- barium magnesium tin oxide BaMg2Sn2O7 [No. 139]: DFT-r2SCAN formation enthalpy -2.45 eV atom⁻¹
- Ca3Au2Sn4 intermetallic [No. 12]: DFT-r2SCAN formation enthalpy -0.63 eV atom⁻¹
- barium gallium selenide BaGa4Se7 [No. 31]: r2SCAN+rVV10 formation enthalpy -1.03 eV atom⁻¹
- nickel selenide Ni5Se8 [No. 216]: DFT-r2SCAN formation enthalpy -0.34 eV atom⁻¹
- scandium telluride Sc4Te5 [No. 87]: r2SCAN+rVV10 formation enthalpy -1.41 eV atom⁻¹
- Sc8CoAl2 intermetallic [No. 71]: DFT-r2SCAN formation enthalpy -0.22 eV atom⁻¹
- MgYPdAg intermetallic [No. 216]: TM (remark: doubtful: it includes the strain energy of another functional's geometry) formation enthalpy -0.45 eV atom⁻¹
- LaAlP2O6 [No. 166]: DFT-r2SCAN formation enthalpy -2.82 eV atom⁻¹
- B2 FeRh [Pm-3m]: DFT-r2SCAN formation enthalpy -0.23 eV atom⁻¹
- CuAl2O4 spinel: vdW-DF2 formation enthalpy -2.58 eV atom⁻¹ [experiment: formation enthalpy = -1824 kJ/mol (powder, DSC of the reaction with CO)]
- rubidium tin antimonide RbSn3Sb3 [No. 62]: DFT-HSE06 formation enthalpy -0.20 eV atom⁻¹
- Rb2NaMn3F12 [P-1]: r2SCAN+U formation enthalpy -2.96 eV atom⁻¹
- sodium niobium oxide NaNb2O4 [No. 44]: DFT-r2SCAN formation enthalpy -2.53 eV atom⁻¹
- La2Pd2Ge [C2/c]: DFT-r2SCAN formation enthalpy -0.91 eV atom⁻¹
- orthorhombic InVO4: DFT-PBEsol formation enthalpy -2.12 eV atom⁻¹
- barium ruthenium oxide Ba2Ru3O9 [No. 197]: DFT-r2SCAN formation enthalpy -1.80 eV atom⁻¹